Simulation summary

* GeSi2 (Amm2): DFT (LDA) calculated widest gap near the Fermi level 0.305 eV, calculated gap between filled and empty levels 0.305 eV
* Ba2CdSb2 (Ibam), neutral Cd-on-Ba antisite, 30-atom cell: DD-RSH-CAM calculated widest gap near the Fermi level 0.682 eV, calculated gap between filled and empty levels 0.682 eV
* K2BaThS4 (P2/m, no. 10), neutral Ba_i center, supercell size: 32 atoms: DFT-HSE06 (remark: doubtful: a hybrid seldom loses a moment, so this one has probably kept a false state from its start) calculated widest gap near the Fermi level 3.026 eV, calculated gap between filled and empty levels 0.000 eV, net spin moment of the cell 0.000 μB, largest spin moment on one atom 0.000 μB
* MgCu2SiSe4 (Pmn21): DFT-HSE06 calculated widest gap near the Fermi level 2.113 eV, calculated gap between filled and empty levels 2.113 eV
* Ba3OS2 (P-3m1, no. 164), neutral V_S center, supercell size: 24 atoms: DFT-HSE06 (remark: doubtful: the moment doesn't fit the electron count, so bands are partly filled on this k-mesh) calculated widest gap near the Fermi level 1.789 eV, calculated gap between filled and empty levels 0.000 eV, net spin moment of the cell 1.5 μB, largest spin moment on one atom 0.025 μB
* Cu2CrGaO4 (C2/m, no. 12), Co_Cu center, 1 out of 8: DFT-HSE06 calculated widest gap near the Fermi level 1.646 eV, calculated gap between filled and empty levels 1.646 eV, net spin moment of the cell 2 μB, largest spin moment on one atom 2.610 μB; vs observed: CuGa0.5Cr0.5O2 (alloy, rhombohedral delafossite, R-3m): optical gap = 3.13 eV (film, 300 K, UV-Vis transmittance)
* Ba2MgTeO6 (Fm-3m): DFT-HSE06 calculated widest gap near the Fermi level 3.936 eV, calculated gap between filled and empty levels 3.936 eV
* tetragonal strontium titanium trioxide, Mo_Ti center, 1 out of 8: PBE0 calculated widest gap near the Fermi level 1.726 eV, calculated gap between filled and empty levels 1.667 eV, net spin moment of the cell 2 μB, largest spin moment on one atom 1.118 μB; vs observed: undoped SrTiO3 (perovskite, I4/mcm): band gap = 3.22 eV (single crystal, 8 K, photoluminescence)
* ordered Sr0.75Ca0.25O (Pm-3m, no. 221), H_O center (next to 2 Ca and 4 Sr), 1 out of 16: DFT-HSE06 calculated widest gap near the Fermi level 4.732 eV, calculated gap between filled and empty levels 0.000 eV
* NaLaRuH6 (F-43m): r²SCAN+D3(BJ)-ATM calculated widest gap near the Fermi level 2.641 eV, calculated gap between filled and empty levels 2.641 eV
* MgZn5O6 (Pm, no. 6), Cu_Zn center (site 3 of 5), 1 out of 10: DD-RSH-CAM (remark: doubtful) calculated widest gap near the Fermi level 4.238 eV
* MgGaAlO4 (C2/m, no. 12): DFT-HSE06 calculated widest gap near the Fermi level 5.642 eV, calculated gap between filled and empty levels 5.642 eV
* Cd2Zn2SSe3 (R3m, no. 160): DD-r²SCANH calculated widest gap near the Fermi level 2.010 eV, calculated gap between filled and empty levels 2.010 eV
* GaAl3P3As (Cm, no. 8), B_Ga center, 1 out of 4: DD-RSH-CAM calculated widest gap near the Fermi level 2.226 eV, calculated gap between filled and empty levels 2.226 eV
* HfAsO4F (C2/m), neutral F vacancy, 28-atom cell: r²SCAN+D3(BJ) calculated widest gap near the Fermi level 2.641 eV, calculated gap between filled and empty levels 1.230 eV
* ordered Cd0.5Hg0.5Te (P21/c, no. 14), neutral V_Te center (site 2 of 2), supercell size: 32 atoms: HSE06+D3(BJ) calculated widest gap near the Fermi level 1.266 eV, calculated gap between filled and empty levels 1.266 eV
* InAl3B2As6 (P1): HSE12 calculated widest gap near the Fermi level 0.858 eV, calculated gap between filled and empty levels 0.858 eV